Task: estimate the r²SCAN result for Cs4U2V2O13 (Pmmn, No. 59).
Answer: atomic volume 19.8 Å^3/atom
In the lab, it shows a volume of 19.35 Å³/atom (diffraction).